monoclinic HfO2 [P21/c]
functional: r²SCAN
m_h* (Fröhlich model): 3.0 m_0
Fröhlich effective mass for electrons: 1.7 m_0

GdYI6 [C2]
functional: r²SCAN+rVV10
opposite-spin valence band edge below the VBM: 0.06 eV
opposite-spin conduction band edge above the CBM: 0.30 eV

CaPtPdGe2 [I-4m2]
functional: PET-OMat-S (machine-learned potential)
volume per atom: 19 Å³ per atom

fluorite thorium oxide
functional: RPBE
E_form: -3.7 eV per atom
experiment: formation enthalpy -1226.4 kJ/mol (fluorite, 298 K, combustion calorimetry)

lanthanum orthovanadate [I4_1/a, No. 88]
functional: r²SCAN
elastic constant C11: 201 GPa
elastic constant C12: 115 GPa
elastic constant C13: 99.8 GPa
elastic constant C33: 188 GPa
elastic constant C44: 50.9 GPa
elastic constant C66: 59.6 GPa

manganese gallium sulfide [C2/c, No. 15]
functional: r²SCAN
square root of the a-axis mean-square displacement of Mn at 298 K: 0.127 Å
u_rms(Mn) along b at 298 K: 0.118 Å
root-mean-square displacement of manganese along the c axis at 298 K: 0.114 Å
square root of the a-axis mean-square displacement of Ga at 298 K: 0.101 Å
u_rms(Ga) along b at 298 K: 0.094 Å
root-mean-square displacement of gallium along the c axis at 298 K: 0.092 Å

Zn2SnSe4 [I-4], at 300 K
functional: r²SCAN+rVV10
third- to second-order force ratio F_3/F_2 in percent at classical thermal displacements: 19
four-phonon percentage of the total scattering rate of heat-carrying phonons: 9
percentage of lattice thermal conductivity from wave-like tunnelling: 1

Mg4Ag2Ga5 [P2/m, No. 10]
functional: r²SCAN
elastic constant C11: 109 GPa
elastic constant C12: 42.3 GPa
elastic constant C13: 55.2 GPa
elastic constant C22: 84.6 GPa
elastic constant C23: 44.0 GPa
elastic constant C33: 104 GPa

C7H5NSSe [P21/c]
functional: r²SCAN+rVV10
occupation n_4p per Se atom: 4.3
selenium 4p band centre (filled states only, valence band top at zero): -1.29 eV
occupation n_3p per S atom: 3.7
sulfur 3p band centre (filled states only, valence band top at zero): -4.28 eV

SnF3 [P-1, No. 2]
functional: r²SCAN+rVV10
volume per atom: 14 Å³ per atom

tetragonal W5Si3(100) deposited on SiO2(001) [I-42d]
functional: r²SCAN+rVV10 with HSE06 band edges
remark: this method failed a lab check: a barrier's change between two metals on one substrate
E_c − E_F at the interface: 2.35 eV
E_F − E_v at the interface: 5.47 eV

Ca2LaYTe4 [P2/m, No. 10]
functional: r²SCAN+rVV10
imaginary part of the dielectric constant due to interband transitions at 0.5 eV: 0.96
imaginary part of the dielectric constant due to interband transitions at 0.75 eV: 6.5
imaginary part of the dielectric constant due to interband transitions at 1 eV: 3.4
imaginary part of the dielectric constant due to interband transitions at 1.25 eV: 1.7
imaginary part of the dielectric constant due to interband transitions at 1.5 eV: 1.7
imaginary part of the dielectric constant due to interband transitions at 2 eV: 1.8

Ni5Al [P-62m]
functional: r²SCAN
nearest-neighbour Ni–Ni distance: 2.46 Å
minimum Ni–Al interatomic distance: 2.49 Å

SrLa7 [Fm-3m, No. 225]
functional: r²SCAN
dip position in the reflection spectrum: 630 nm
reflectivity at the bottom of the spectral dip: 67 %

Ga2GeO5 [Pnnm, No. 58], hole carriers
functional: r²SCAN + SOC
remark: The holes are so heavy that they may hop rather than move in bands, which the calculation assumes
thermopower at 900 K for a doping level of 1e+18 cm⁻³: 834 uV/K
thermopower at 900 K for a doping level of 1e+19 cm⁻³: 636 uV/K
thermopower at 900 K for a doping level of 1e+20 cm⁻³: 437 uV/K
thermopower at 900 K for a doping level of 1e+21 cm⁻³: 241 uV/K

Nb2O5 [Pnma]
functional: PET-OMat-S (machine-learned potential)
volume per atom: 15 Å³ per atom
experiment: Nb2O5 (C2/c): volume 11.91 Å³/atom (diffraction)